Task: estimate the HSE result for a chromium atom occupying a hafnium site (Cr_Hf) in amorphous Hf–O (33.3 at.% Hf and 66.7 at.% O) (mean of the individual site values) (remark: this method missed its lab check; a learned potential made the glass; only 1 of 6 sites gave a value).
Answer: vertical charge transition level above the VBM, charge +1 to +2 -0.25 eV and vertical CTL (+1 → +2) depth from the CBM 5.80 eV

Q: What does r2SCAN+U give for NiRhF6 in P312?
A: The electron m* (∥ c) is 4.8 m0.

Q: What does GGA-PBEsol give for Ru3CrN4 in R-3m (in the unit cell of Ti3CrN4) (remark: doubtful)?
A: The N(E) within ~0.2 eV of EF is 0.870 states/eV per atom and the max. atomic spin moment ms is 2.071 μ_B.

Task: estimate the r2SCAN+rVV10 result for the 119Sn Mössbauer spectrum of CaSn5Br12 in C2/m.
Answer: average Mössbauer isomer shift (IS) referenced to CaSnO3 or SnO2 4.27 mm/s

Task: estimate the HSE result for PdAgS4 in P2/c (remark: doubtful: it includes the strain energy of another functional's geometry).
Answer: formation energy per atom -0.09 eV per atom

Task: estimate the LDA result for YNi2 in P6/mmm.
Answer: net magnetic moment μ 0.00 Bohr magnetons per atom

Q: What does r²SCAN give for Sc2MgHf in P4/mmm?
A: The electric field gradient Vzz at Sc is 0.05 ×10²¹ V/m², the asymmetry parameter of the electric field gradient at Sc is 0.00, the absolute value of the nuclear quadrupole coupling constant of scandium is 0.280 MHz, the highest Sc NQR frequency is 0.060 MHz, the electric field gradient Vzz at Mg is -0.32 ×10²¹ V/m² and the asymmetry parameter of the electric field gradient at Mg is 0.00.

Task: estimate the r2SCAN+rVV10 result for an α-W (100)/In2O3 (100) stack.
Answer: shortest film–substrate distance 1.93 Å

Q: What does HISS give for NbTe (niobium monotelluride) in P6_3/mmc?
A: The lowest ω_opt(Γ) (< 0 if imaginary) is 120.5 1/cm.

Q: What does LDA give for Ag2AsS3 (010) in Imm2 (22.8 Å thick)?
A: The N(E) within ~0.2 eV of EF is 0.410 states/eV per atom.

Q: What does LDA give for 6R-TaS2 in R3m (-3% biaxial strain in the (0001) plane)?
A: The N(E) within ~0.2 eV of EF is 0.540 states/eV per atom.

Task: estimate the r²SCAN result for Sc2ZrC2 in R-3m.
Answer: g(EF) 0.41 per eV per atom

Task: estimate the r2SCAN+rVV10 result for ZrSiTe (zirconium silicon telluride) in P4/nmm.
Answer: G-modulus 43.3 GPa, elastic modulus 102 GPa, Poisson's ratio (μ) 0.18, crystallographic density Dx 6.12 g/cc, bulk modulus of elasticity 36.0 GPa and elastic anisotropy index Aᵁ 3.6
Experimentally, ZrSiTe (P4/nmm) has a density of 6.309 g/cm³ (tetragonal, X-ray density from lattice parameters) and a bulk modulus of 40.9 GPa (single crystal, high-pressure single-crystal X-ray diffraction).

Q: What does r2SCAN+rVV10 give for Cs2AgTaTe4 in Fddd?
A: The G-modulus is 5 GPa and the elastic modulus is 14 GPa.

Task: estimate the r2SCAN+U result for Cu3(OH)2F4 in P2_1/c.
Answer: absolute value of the nuclear quadrupole coupling constant of hydrogen 0.234 MHz and highest H NQR frequency 0.176 MHz

Task: estimate the r2SCAN with HSE06 band edges result for an oxygen self-interstitial (O_i) in YOF (yttrium oxide fluoride) in P2_1/c.
Answer: ZPL position for electron capture by a center of charge 0 4.28 eV and Franck–Condon shift for electron capture at charge 0 4.55 eV